[SCAN] Co₄N (No. 221), -1% [001] uniaxial strain: electronic density of states near the Fermi level (within about 0.2 eV) = 0.962 states/eV per atom, spin polarization near the Fermi level = -77.95 %, maximum local spin moment = 2.048 μ_B; vs lab value: Co4N (Pm-3m): ordered moment 1.43 μB (film, for Co, 300 K, XMCD)
[GGA-PBEsol] AgZnTe₂ (No. 122), -1.5% [110] uniaxial strain: electronic density of states near the Fermi level (within about 0.2 eV) = 0.626 states/eV per atom, energy difference ΔE with respect to the unstrained lattice = 0.443 meV per atom, applied uniaxial stress (σ > 0 for tension) = -0.347 GPa
[GGA-PBEsol] TiNiAl₂ (No. 63): electronic density of states near the Fermi level (within about 0.2 eV) = 0.573 states/eV per atom, Hill-averaged shear modulus G_H = 70.22 GPa, VRH Young's modulus = 180.0 GPa, Hill-averaged Poisson ratio = 0.281, polycrystalline P-wave velocity = 7.016 km s⁻¹, speed of sound (shear waves, polycrystal) = 3.870 km s⁻¹
[GGA-PBEsol] Y3PdZn2 (P4/mmm), (110) surface, 7.5 Å film (remark: doubtful): electronic density of states near the Fermi level (within about 0.2 eV) = 0.934 states/eV per atom
[vdW-DF2] MnRhSb (F-43m): electronic density of states near the Fermi level (within about 0.2 eV) = 0.633 states/eV per atom, average v_F = 3.960 10⁵ m/s, spin polarization near the Fermi level = 26.19 %, maximum local spin moment = 3.338 μ_B
[HISS+SOC] BaZrCu (No. 129): electronic density of states near the Fermi level (within about 0.2 eV) = 0.885 states/eV per atom
[vdW-DF-C09] HfPtIn₅ (No. 123): electronic density of states near the Fermi level (within about 0.2 eV) = 0.421 states/eV per atom, Hill-averaged shear modulus G_H = 24.07 GPa, VRH Young's modulus = 66.27 GPa, single-crystal elastic constant C11 = 128.0 GPa, single-crystal elastic constant C12 = 62.92 GPa, single-crystal elastic constant C13 = 73.77 GPa
[r²SCAN] GeNi₃Si₂ (No. 99), with the lattice vectors of PtNi₃Si₂: electronic density of states near the Fermi level (within about 0.2 eV) = 0.441 states/eV per atom, isotropically averaged Drude plasma energy = 5.269 eV, basal-plane Drude plasma energy ħω_p = 5.029 eV, Drude ħω_p (c-axis component) = 5.718 eV, orientation-averaged ρλ product = 10.27 10⁻¹⁶ Ω m², basal-plane ρλ = 11.39 10⁻¹⁶ Ω m²
[HSE] Sc₂TiZn (No. 123): electronic density of states near the Fermi level (within about 0.2 eV) = 0.560 states/eV per atom, average v_F = 3.359 10⁵ m/s
[AM05] Fe4Pt3Ni (Pmmm): electronic density of states near the Fermi level (within about 0.2 eV) = 0.714 states/eV per atom, spin polarization near the Fermi level = -43.71 %, maximum local spin moment = 2.921 μ_B
[HSE03] Cu2Pt3 (P-3m1): electronic density of states near the Fermi level (within about 0.2 eV) = 0.734 states/eV per atom
[r2SCAN+D3(BJ)-ATM] Ta₂NbAsP₂ (010) (No. 38), 19.9 Å slab: electronic density of states near the Fermi level (within about 0.2 eV) = 0.258 states/eV per atom
[GGA-PBEsol] CsRbNiBr₅ (No. 44), with the lattice vectors of CsRbNiCl₅: electronic density of states near the Fermi level (within about 0.2 eV) = 0.134 states/eV per atom, spin polarization near the Fermi level = 1.34 %, maximum local spin moment = 0.618 μ_B
[BLYP] Ir₃Se₂Te₄ (No. 12): electronic density of states near the Fermi level (within about 0.2 eV) = 0.193 states/eV per atom
[GGA-PBEsol] Nb₂PdSi₂ (No. 71), -0.75% [100] uniaxial strain: electronic density of states near the Fermi level (within about 0.2 eV) = 0.338 states/eV per atom, energy difference ΔE with respect to the unstrained lattice = 0.627 meV per atom, applied uniaxial stress (σ > 0 for tension) = -1.731 GPa
[r2SCAN+rVV10] Pt₂SSeTe₂ (No. 160): electronic density of states near the Fermi level (within about 0.2 eV) = 0.423 states/eV per atom, single-crystal elastic constant C11 = 66.89 GPa, single-crystal elastic constant C12 = 54.69 GPa, single-crystal elastic constant C13 = 22.64 GPa, single-crystal elastic constant C33 = 57.47 GPa, single-crystal elastic constant C44 = 6.60 GPa
[r2SCAN+SOC] Bi₂CuO₄ (100) (No. 139), 3.9 Å slab: electronic density of states near the Fermi level (within about 0.2 eV) = 0.208 states/eV per atom
[DFT-LDA] Mg₂Au₃Ag₄ (No. 12): electronic density of states near the Fermi level (within about 0.2 eV) = 0.239 states/eV per atom
[optB86b-vdW] B20 PtAl (No. 198): electronic density of states near the Fermi level (within about 0.2 eV) = 0.218 states/eV per atom
[GGA-PBEsol] Hf6CN2 (P-31m), -1.5% biaxial strain in the (10-10) plane: electronic density of states near the Fermi level (within about 0.2 eV) = 0.854 states/eV per atom, energy difference ΔE with respect to the unstrained lattice = 8.691 meV per atom, half-trace of the in-plane stress tensor (compression negative) = -6.223 GPa
[r2SCAN+SOC] Ti2ZnGe3 (Amm2), -2% biaxial strain in the (100) plane: electronic density of states near the Fermi level (within about 0.2 eV) = 0.464 states/eV per atom, energy difference ΔE with respect to the unstrained lattice = 8.341 meV per atom, half-trace of the in-plane stress tensor (compression negative) = -4.441 GPa
[r2SCAN+SOC] HfTa₄C₅ (110) (No. 87), 10.0 Å slab: electronic density of states near the Fermi level (within about 0.2 eV) = 0.340 states/eV per atom
[HISS] Fe2CoGe (P4/mmm): electronic density of states near the Fermi level (within about 0.2 eV) = 0.281 states/eV per atom, spin polarization near the Fermi level = -19.97 %, maximum local spin moment = 3.272 μ_B
[AM05] D019 Fe₃Ga (No. 194): electronic density of states near the Fermi level (within about 0.2 eV) = 0.644 states/eV per atom, spin polarization near the Fermi level = -9.80 %, maximum local spin moment = 2.193 μ_B; vs lab value: Fe3Ga (Fm-3m): ordered moment 2.18 μB (for Fe, 298 K, site D)